Simulation summary

When InAl2BAs4 [R3m, No. 160] is calculated with MACE-MPA-0 (machine-learned potential) (remark: without LO-TO splitting), the ω_max(Γ) is 451 cm⁻¹.
We ran r²SCAN on InGa5As6 [P31m, No. 157] ([11-20] axis strained by +3%, remaining dimensions unchanged) (remark: without LO-TO splitting) and found that its ω_max(Γ) is 258 cm⁻¹.
When ZnInAsSe [R3m, No. 160] is calculated with r²SCAN+rVV10 (remark: without LO-TO splitting), the ω_max(Γ) is 237 cm⁻¹.
When chalcopyrite CuInSe2 [I-42d] (+0.8% uniaxial strain along [110]) is calculated with GGA-PBEsol (remark: without LO-TO splitting), the ω_max(Γ) is 209 cm⁻¹. Measurements on unstrained CuInSe2 (I-42d) find a highest zone-centre phonon of 212 cm⁻¹ (unpolarised far-infrared reflectivity).